Calculations on LiEuLuSe3 (space group C2/m) with DFT-r2SCAN yield an average atomic basin volume of lithium from Bader analysis of 3.9 Å^3, an average atomic basin volume of europium from Bader analysis of 20.8 Å^3, an average atomic basin volume of lutetium from Bader analysis of 14.5 Å^3 and an average atomic basin volume of selenium from Bader analysis of 35.2 Å^3.

Calculations on BaSrZn4In2Ga2 (space group Amm2) with DFT-PBEsol yield a ΔEf of -0.3 eV/atom.

Calculations on Ce2SiO4Te (space group Pbcm) with r2SCAN+U yield a Ce RMS displacement per axis at 298 K of 0.081 angstrom, a Si RMS displacement per axis at 298 K of 0.067 angstrom, an O RMS displacement per axis at 298 K of 0.084 angstrom and a Te RMS displacement per axis at 298 K of 0.089 angstrom.

Calculations on Mg5Au2Ga5 (space group C2/m) with DFT-r2SCAN yield an intensity reflection coefficient at 450 nm of 70 %, an intensity reflection coefficient at 550 nm of 70 %, an intensity reflection coefficient at 633 nm of 69 % and an intensity reflection coefficient at 650 nm of 70 %.

With DFT-r2SCAN, we obtain for CuRuF6 (space group P-1) an average electron effective mass of 2.70 m₀.

With DFT-r2SCAN, we obtain for Sc3MgGa2 (space group P4/mmm) a CIELAB lightness L* of 81, a redness (a*) of 0.00, a colour coordinate b* of 6 and a C*ab of 6.

Calculations on YPSe4 (space group P-1) with DFT-HSE06 yield a high-frequency relative permittivity of 5.78, a refractive index n of 2.40, a birefringence δ of 0.334, a normal-incidence reflectance below the band gap of 0.170 and a high-frequency polarizability α∞ of 23.7 Å³ per formula unit.

With r2SCAN+U, we obtain for MnTi2GeO6 (space group R3) a single-crystal elastic constant C11 of 243 GPa, a single-crystal elastic constant C12 of 121 GPa, a single-crystal elastic constant C13 of 79.4 GPa, a single-crystal elastic constant C33 of 96.9 GPa, a single-crystal elastic constant C44 of 24.6 GPa and a single-crystal elastic constant C14 of 9.5 GPa.

With r2SCAN+U+rVV10, we obtain for Cs3SrCr2Cl9 (space group C2) an average electron effective mass of 1.90 m₀.

Calculations on LaPtZn (space group Pnma) with DFT-r2SCAN yield a real part of the relative permittivity at 633 nm of -2.6 and an ε″(633 nm) of 13.

Measurements on EuSe (Fm-3m) find a C44 of 22.8 GPa (cubic, 77 K). With vdW-DF-cx, we obtain for rock-salt europium selenide (space group Fm-3m) an elastic stiffness coefficient c33 of 139 GPa, an elastic stiffness coefficient c44 of 22.6 GPa and an elastic stiffness coefficient c66 of 22.6 GPa.

With r2SCAN shifted to the HSE06 gap, we obtain for LaGa2AlS6 (space group C2/c) a static index of refraction (electronic only) of 2.33, a high-frequency relative permittivity of 5.44, a refractive index at 589 nm of 2.45, an optical birefringence (λ → ∞) of 0.089, a birefringence Δn at 589 nm of 0.099 and an Abbe number (νd) of 15.

With a dielectric-dependent hybrid + SOC, we obtain for a K0.5Na0.5Ta0.5Nb0.5O3/K0.5Na0.5NbO3 heterostructure on a (001) K0.5Na0.5Ta0.5Nb0.5O3 substrate a valence band offset of K0.5Na0.5Ta0.5Nb0.5O3 with respect to K0.5Na0.5NbO3 of -0.088 eV, a computed band gap of K0.5Na0.5Ta0.5Nb0.5O3 of 3.460 eV and a computed band gap of K0.5Na0.5NbO3 of 3.070 eV.

Calculations on AcUZrO6 (space group P-31c) with r2SCAN+U yield a V/N of 16 Å³ per atom.

Calculations on Mg replacing Cu in Cu2WO4 (space group P-1) (site 2i at 0.22 0.7 0.4) with r2SCAN with HSE06 band edges (remark: further charges may be stable) yield a (+1/0) defect level above the top of the valence band of 1.68 eV and a (+1/0) defect level below the bottom of the conduction band of 0.66 eV.

Experiment gives EuBi2O4Cl (P4/mmm) a = 3.881, c = 8.933 Å (diffraction). With DFT-PBEsol, we obtain for EuBi2O4Cl (space group P4/mmm) a unit-cell parameter a of 3.872 angstrom and a unit-cell edge length c of 8.901 angstrom.

Calculations on ScAl3N4 (space group Amm2) (-1% biaxial strain in the (010) plane) with DFT-PBEsol (remark: without LO-TO splitting) yield a highest optical phonon frequency at Γ of 726 cm^-1.

With r2SCAN+rVV10 with HSE06 band edges, we obtain for Mg on Ga's site in CdGaSbS (space group R3m) a (0/−1) defect level above the top of the valence band of 0.03 eV and a (0/−1) defect level below the bottom of the conduction band of 0.88 eV.

Calculations on orthorhombic silicon disulfide (010)/orthorhombic Sr3Sn2O7 (100), lattice match 2 with r2SCAN+rVV10 with HSE06 band edges yield a valence band offset of SiS2 with respect to Sr3Sn2O7 of -1.77 eV and a conduction band offset of SiS2 with respect to Sr3Sn2O7 of -2.02 eV.

Calculations on Y3Pd2Ag (space group Cmmm) with DFT-r2SCAN yield an intensity reflection coefficient at 450 nm of 31 %, an intensity reflection coefficient at 550 nm of 48 %, an intensity reflection coefficient at 633 nm of 55 % and an intensity reflection coefficient at 650 nm of 55 %.

Calculations on TiNiSi-type TiPtGe with DFT-r2SCAN yield a solar absorptance αs (opaque) of 45 %, a fraction of daylight transmitted by a 10-nm-thick film of 21 %, a bandwidth of hyperbolic dispersion of 0.00 eV and an avg. Im ε_inter for λ from 800 to 2500 nm of 37.

Experiment gives InTe (tetragonal, I4/mcm) a hole mass of 0.26 m_e. With r2SCAN+D3(BJ), we obtain for indium monotelluride (space group C2/m) a harmonic average of the effective mass of holes over crystal directions of 0.343 m₀.

With DFT-r2SCAN, we obtain for TiWNi6 (space group P-6m2) a nearest-neighbour spacing d(Ni–Ni) of 2.46 angstrom, a closest Ti–Ni contact distance of 2.51 angstrom and a closest W–Ni contact distance of 2.51 angstrom.

Calculations on SrCa2VF8 (space group P2/m) with DFT-HSE06 yield a computed Eg of 3.6 eV.